Calculated properties

1. rhombohedral HoLi3O3 (R-3c, no. 167): r²SCAN atomic volume 10.2 Å^3/atom
2. orthorhombic S4Ta5V (Aem2, no. 39): r2SCAN+rVV10 atomic volume 17.9 Å^3/atom
3. orthorhombic KNa2O3V (Pnma, no. 62): PBE+U atomic volume 15.8 Å^3/atom
4. fcc Ir (Fm-3m, no. 225), at 15 GPa: PBE atomic volume 14.0 Å^3/atom; vs observed: Ir (Fm-3m) at ambient pressure: volume = 14.15 Å³/atom (diffraction)
5. tetragonal Mn4Pd3Ti2 (P4/nmm, no. 129): r²SCAN atomic volume 15.2 Å^3/atom
6. cubic BaCl2 (Fm-3m, no. 225): PBE atomic volume 33.7 Å^3/atom; vs observed: volume = 32.95 Å³/atom (diffraction)
7. KTlAl2Te4 (Cc): r²SCAN atomic volume 35.5 Å^3/atom
8. CoAl4 (I4/m): PBEsol atomic volume 13.9 Å^3/atom
9. orthorhombic BiC2LiO6 (Pmc2_1, no. 26): r²SCAN atomic volume 12.1 Å^3/atom
10. tetragonal AgAl (I4_1/amd, no. 141): PBEsol atomic volume 16.2 Å^3/atom; vs observed: AgAl (R-3m): volume = 17.18 Å³/atom (diffraction)
11. B2 VRu (Pm-3m): PBEsol atomic volume 13.1 Å^3/atom; vs observed: volume = 13.50 Å³/atom (diffraction)
12. double perovskite BaCo2HoO5 (P4/mmm, no. 123): r²SCAN atomic volume 12.4 Å^3/atom
13. hexagonal LiSnY (P6_3mc, no. 186): r2SCAN+rVV10 atomic volume 23.0 Å^3/atom
14. LaAl2Ge2 (P-3m1), -1% uniaxial strain along [0001]: PBEsol atomic volume 21.9 Å^3/atom; vs observed: unstrained LaAl2Ge2 (P-3m1): volume = 22.43 Å³/atom (diffraction)
15. monoclinic SeSiTe (Cc, no. 9): r2SCAN+rVV10 atomic volume 29.5 Å^3/atom
16. CsKCrI5 (P42mc): r²SCAN atomic volume 46.2 Å^3/atom
17. NaTl2TaS4 (I-42m): PBE atomic volume 27.9 Å^3/atom
18. trigonal Cl6NaNb (P312, no. 149): r2SCAN+rVV10 atomic volume 26.8 Å^3/atom; vs observed: Cl6NaNb (P21/c): volume = 26.04 Å³/atom (diffraction)
19. triclinic Hg2I6Pt (P-1, no. 2): r2SCAN+rVV10 atomic volume 37.1 Å^3/atom
20. α-KNO3 (Pnma, no. 62): r²SCAN atomic volume 15.5 Å^3/atom; vs observed: volume = 15.96 Å³/atom (298 K, diffraction)
21. monoclinic Mn6Na5O36Pd12 (Cm, no. 8): r2SCAN+U atomic volume 12.6 Å^3/atom
22. tetragonal HNi2 (P4/nmm, no. 129): r²SCAN atomic volume 7.7 Å^3/atom
23. monoclinic BeHO5ScSi (P2_1/c, no. 14): r2SCAN+rVV10 atomic volume 9.7 Å^3/atom
24. hexagonal CSTi2 (P6_3/mmc, no. 194), +2% biaxial strain in the (0001) plane: PW91 atomic volume 12.9 Å^3/atom; vs observed: unstrained CSTi2 (P63/mmc): volume = 12.49 Å³/atom (diffraction)